cubic RhBiSe(001) surface (P2₁3), film 6.3 angstroms in thickness; PBEsol+DMFT; Sommerfeld constant 3.219 mJ/(mol K²)
monoclinic Y₂Mn₂Ge₂C (C2/m); r2SCAN; E above hull 0.0 meV per atom; atomization energy per atom 4.96 eV per atom; DOS at the Fermi level 0.41 per eV per atom; bare Sommerfeld coefficient 6.72 mJ/(mol K²); theoretical density 6.12 g/cm³
SiOF2 (P21); r²SCAN+rVV10; vibrational entropy at 50 K 12.4 J/(mol K); vibrational entropy at 100 K 30.4 J/(mol K); vibrational entropy at 200 K 60.8 J/(mol K); vibrational entropy at 298 K 84.8 J/(mol K); vibrational entropy at 600 K 139.2 J/(mol K); vibrational entropy at 1000 K 185.6 J/(mol K)
an amorphous solid of 31.2% In2O3, 31.2% Ga2O3, 37.5% ZnO by moles; r²SCAN+rVV10 (remark: a learned potential made the glass); phonon entropy at 300 K 2.60 k_B per atom; E_ZPE 63.7 meV per atom
orthorhombic Ni₅IrGe₃ (Amm2); PBEsol+DMFT; Sommerfeld constant 7.794 mJ/(mol K²)
ErPd2Ge (Pnma); r2SCAN; E above hull 0.0 meV per atom; DOS at the Fermi level 0.30 per eV per atom; bare Sommerfeld coefficient 2.84 mJ/(mol K²); theoretical density 10.53 g/cm³
orthorhombic NbCo₂P (Pnma); r2SCAN; E above hull 99 meV per atom; atomization energy per atom 5.38 eV per atom; DOS at the Fermi level 0.53 per eV per atom; bare Sommerfeld coefficient 5.04 mJ/(mol K²); theoretical density 8.29 g/cm³
tetragonal HfMnNi₆ (P4/mmm); r2SCAN; E above hull 42 meV per atom; atomization energy per atom 5.00 eV per atom; DOS at the Fermi level 0.53 per eV per atom; bare Sommerfeld coefficient 10.08 mJ/(mol K²); theoretical density 10.17 g/cm³; formation energy per atom including spin-orbit coupling -0.313 eV per atom
cubic CrMnFeSb (F-43m); r2SCAN; E above hull 185 meV per atom; atomization energy per atom 3.41 eV per atom; DOS at the Fermi level 0.28 per eV per atom; bare Sommerfeld coefficient 2.68 mJ/(mol K²); theoretical density 8.05 g/cm³; formation energy per atom including spin-orbit coupling 0.071 eV per atom
orthorhombic HfZr₂CoNi₂Al₃ (Amm2); PBEsol+DMFT; Sommerfeld constant 16.326 mJ/(mol K²)
orthorhombic YHfCo₂Zn (Imm2); r2SCAN; E above hull 158 meV per atom; atomization energy per atom 4.47 eV per atom; DOS at the Fermi level 0.54 per eV per atom; bare Sommerfeld coefficient 6.30 mJ/(mol K²); theoretical density 8.94 g/cm³; formation energy per atom including spin-orbit coupling -0.188 eV per atom
antifluorite diiridium phosphide (Ir2P); r2SCAN; isochoric heat capacity CV at T = 50 K 18.6 J/(mol K); isochoric heat capacity CV at T = 100 K 40.8 J/(mol K); isochoric heat capacity CV at T = 200 K 60.9 J/(mol K); isochoric heat capacity CV at T = 298 K 67.8 J/(mol K); isochoric heat capacity CV at T = 600 K 72.9 J/(mol K); isochoric heat capacity CV at T = 1000 K 74.1 J/(mol K)
monoclinic copper(II) tetrafluoroborate (Cu(BF₄)₂) (C2/m); r²SCAN+rVV10; vibrational entropy at 50 K 32 J/(mol K); vibrational entropy at 100 K 82 J/(mol K); vibrational entropy at 200 K 167 J/(mol K); vibrational entropy at 298 K 235 J/(mol K); vibrational entropy at 600 K 387 J/(mol K); vibrational entropy at 1000 K 516 J/(mol K)
Mn4GaGeC2 (P-6m2); r2SCAN; E above hull 54 meV per atom; atomization energy per atom 4.46 eV per atom; DOS at the Fermi level 0.27 per eV per atom; bare Sommerfeld coefficient 5.04 mJ/(mol K²); theoretical density 7.09 g/cm³
tetragonal FeRu₄ZnGa₂ (P4/mmm); r2SCAN; E above hull 43 meV per atom; atomization energy per atom 4.81 eV per atom; DOS at the Fermi level 0.88 per eV per atom; bare Sommerfeld coefficient 16.64 mJ/(mol K²); theoretical density 10.4 g/cm³
orthorhombic VCr₂Si (Ama2); r2SCAN; E above hull 23 meV per atom; atomization energy per atom 4.40 eV per atom; DOS at the Fermi level 0.56 per eV per atom; bare Sommerfeld coefficient 5.28 mJ/(mol K²); theoretical density 6.46 g/cm³
tetragonal Cu₃GeS₄ (I-42m); r2SCAN; E above hull 0.0 meV per atom; atomization energy per atom 3.85 eV per atom; DOS at the Fermi level 0.59 per eV per atom; bare Sommerfeld coefficient 11.12 mJ/(mol K²); theoretical density 4.53 g/cm³
rhombohedral HfZr₃C₂ (R-3m); r²SCAN, harmonic; high-to-low edge ratio of the lowest-lying vibrational band gap at the r2SCAN level (1 if no gap opens) 1.97; DFT-r2SCAN zero point energy 55.8 meV per atom; entropy of lattice vibrations at 298 K at the r2SCAN level 140.4 J/(mol K); volumetric heat capacity at 298 K in the harmonic approximation (r2SCAN) 1.965 MJ/(m³·K)
hexagonal bismuth tellurochloride (BiTeCl) (P6₃mc); r²SCAN+rVV10; vibrational entropy at 50 K 27.0 J/(mol K); vibrational entropy at 100 K 62.7 J/(mol K); vibrational entropy at 200 K 109.2 J/(mol K); vibrational entropy at 298 K 138.0 J/(mol K); vibrational entropy at 600 K 189.6 J/(mol K); vibrational entropy at 1000 K 227.7 J/(mol K) [lab value: standard entropy 143.9 J/(mol K) (298 K, from decomposition vapour pressure data)]
orthorhombic U₂Ta₃Ge₄ (Pnma); r2SCAN; E above hull 0.0 meV per atom; atomization energy per atom 6.07 eV per atom; DOS at the Fermi level 0.60 per eV per atom; bare Sommerfeld coefficient 12.78 mJ/(mol K²); theoretical density 12.79 g/cm³; formation energy per atom including spin-orbit coupling -0.499 eV per atom
trigonal La₂Au₆Al (P-3m1); r2SCAN; E above hull 41 meV per atom; atomization energy per atom 4.29 eV per atom; DOS at the Fermi level 0.38 per eV per atom; bare Sommerfeld coefficient 8.10 mJ/(mol K²); theoretical density 12.68 g/cm³; formation energy per atom including spin-orbit coupling -0.742 eV per atom
monoclinic CuGa₁₅As₁₅I (Cm); r²SCAN, harmonic, at constant volume; r²SCAN-calculated harmonic lattice heat capacity Cv at 298 K 746 J/(mol K)
Ca2SnO4 (Pbam); r2SCAN; V(300 K) 13.19 Å^3/atom; ρ(300 K) 4.73 g/cm³; bulk modulus without zero-point or thermal effects 132 GPa; B(0 K) 128 GPa; B(300 K) 125 GPa; constant-pressure heat capacity at 300 K 141.4 J/(mol K) [lab value: volume 13.02 Å³/atom (diffraction), bulk modulus 125 GPa (orthorhombic Pb2PtO4-type, 300 K, high-pressure synchrotron powder XRD)]
orthorhombic Mg₆ZnSb (Amm2); r2SCAN; E above hull 141 meV per atom; atomization energy per atom 1.84 eV per atom; DOS at the Fermi level 0.31 per eV per atom; bare Sommerfeld coefficient 5.76 mJ/(mol K²); theoretical density 3.20 g/cm³; formation energy per atom including spin-orbit coupling -0.051 eV per atom